Calculated properties

r²SCAN+rVV10 shifted to the HSE06 gap gives InAgGeSe<sub>4</sub> (space group I-4) a n<sub>o</sub>(589 nm) of 3.08 and a RI at 589 nm (along c) of 2.96.
HSEsol predicts that RuGe (space group Pm-3m) has an average volume per atom of 13.1 A^3/atom.
r²SCAN+D3(BJ)-ATM gives rock salt strontia (space group Fm-3m) (under biaxial strain of +1.6% in the (001) plane, other dimensions fixed) a static dielectric constant κ of 18.8. Experiment gives unstrained SrO (Fm-3m) a static permittivity of 13.3 (273 K, dielectric measurement at 2 MHz).
PET-OMat-S+D3(BJ) (machine-learned potential) predicts that a freestanding sheet of SnVHfS<sub>6</sub> (space group Cm) (1-layer slab) has a cleaving energy of 0.41 J/m².
r²SCAN gives GaAgGeSe<sub>4</sub> (space group I-4) (uniaxial strain ε = +1.2% along [100]) a softest optical mode frequency at q = 0 (negative if unstable) of 47.44 cm⁻¹, a mean high-frequency relative permittivity of 7.502 and a long-wavelength refractive index n<sub>∞</sub> averaged over polarisation directions of 2.739.
HSE06+D3 predicts that InCdAsS (space group R3m) has an enthalpy of formation of -0.49 eV/atom.
r²SCAN predicts that TiSi<sub>2</sub>O<sub>6</sub> (space group Pbca) has a V<sub>zz</sub>(Ti) of -1.98 ×10²¹ V/m², a quadrupole asymmetry parameter for titanium of 0.70, an absolute value of the nuclear quadrupole coupling constant of titanium of 11.8 MHz and a highest pure quadrupole resonance frequency of titanium of 2.40 MHz.
r²SCAN predicts that ZnAg<sub>3</sub>Y (space group P2<sub>1</sub>/m) has a V<sub>zz</sub>(Y) of 1.21 ×10²¹ V/m², a quadrupole asymmetry parameter for yttrium of 0.71, a V<sub>zz</sub>(Zn) of -2.15 ×10²¹ V/m², a quadrupole asymmetry parameter for zinc of 0.68, an absolute value of the nuclear quadrupole coupling constant of zinc of 6.35 MHz and a highest pure quadrupole resonance frequency of zinc of 1.77 MHz.
r²SCAN predicts that Yb7Ni4Sn13 (space group P4/m) has a nearest-neighbour Ni–Sn distance of 2.48 Å, a NN Sn–Sn separation of 2.86 Å and a nearest-neighbour Yb–Sn distance of 3.14 Å.
r²SCAN gives LaAlGe (space group I41md) a La-projected mean phonon frequency of 111 cm⁻¹, an Al-projected mean phonon frequency of 255 cm⁻¹ and a Ge-projected mean phonon frequency of 151 cm⁻¹.
r²SCAN0 predicts that Cu<sub>4</sub>O<sub>3</sub> (space group I4<sub>1</sub>/amd) has a calculated electronic band gap of 3.75 eV. Measurements on Cu4O3 (I41/amd) find a band gap of 1.5 eV (film, optical absorption).
r²SCAN+rVV10 gives a film of HfGe<sub>2</sub>(021) (Cmcm) on Th<sub>3</sub>Sb<sub>4</sub>(110) (I-43d) a minimum interfacial distance of 2.67 Å and an interfacial dipole energy of 0.36 eV.
r²SCAN predicts that In<sub>2</sub>IrBa (space group Cmcm) has an average QTAIM atomic volume of Ba of 27.4 Å3, an average QTAIM atomic volume of Ir of 27.6 Å3 and an average QTAIM atomic volume of In of 25.2 Å3.
optB88-vdW predicts that Hf4NbZn5 (space group P4/mmm) has a calculated electronic band gap of 0.00 eV.
r²SCAN+rVV10 gives AlAgBa<sub>4</sub> (space group P4/mmm) a worst-axis resistivity scaling figure of merit ρ<sub>0</sub> × λ of 432 ×10⁻¹⁶ Ω m².
r²SCAN+rVV10 predicts that NaYHgCl6 (space group P-31c) has an average QTAIM atomic volume of Na of 9.4 Å3, an average QTAIM atomic volume of Y of 13.9 Å3, an average QTAIM atomic volume of Hg of 19.6 Å3 and an average QTAIM atomic volume of Cl of 32.4 Å3.
HSE06 gives Cr<sub>5</sub>NaS<sub>8</sub> (space group Cm) a calculated E<sub>g</sub>^dir of 2.35 eV.
HSEsol predicts that Nb2CrMn (space group Fm-3m) (remark: doubtful: a missing or small moment may come from starting with too little spin, or none) has a softest optical mode frequency at q = 0 (negative if unstable) of 246.6 cm⁻¹.
DD-RSH-CAM predicts that tungsten on the tantalum site (WTa) in scandium tantalate (space group Pnc2) (remark: further charges may be stable) has a (+/0) level relative to the valence band maximum of 4.00 eV, a (+/0) level's depth below the conduction band minimum of 2.35 eV, a (0/−) level relative to the valence band maximum of 4.85 eV, a (0/−) level's depth below the conduction band minimum of 1.51 eV, a (−/2−) level relative to the valence band maximum of 5.44 eV and a (−/2−) level's depth below the conduction band minimum of 0.91 eV.
r²SCAN+rVV10 gives CsTl2BiBr6 (space group R3) an E<sub>hull</sub> of 74 meV/atom, an atomization energy per atom of 2.79 eV/atom, a crystal density of 5.05 g/cm^3 and an E<sub>form</sub> (SOC) of -1.020 eV/atom.
LDA predicts that Al<sub>2</sub>TiSi (space group I4/mmm) has a softest optical mode frequency at q = 0 (negative if unstable) of 198.1 cm⁻¹.
r²SCAN predicts that CuAl2-type iron distannide has an average volume per atom of 19.2 A^3/atom. Measurements on it find a volume of 18.97 Å³/atom (diffraction).
SOGGA predicts that Mg2CuAlSe4 (space group I-42m) (+1.5% biaxial strain in the (100) plane) has an energy relative to the unstrained structure of 1.702 meV/atom and an average in-plane stress (tensile positive) of 0.783 GPa.
r²SCAN gives C15 Pd<sub>2</sub>Sr a fraction of the positive contribution to thermal expansion canceled by modes with negative Grüneisen parameters at 300 K (r2SCAN) of 0.00 % and a mean linear thermal expansion coefficient at 300 K within the full quasi-harmonic approximation (r2SCAN) of 15.4 ppm/K.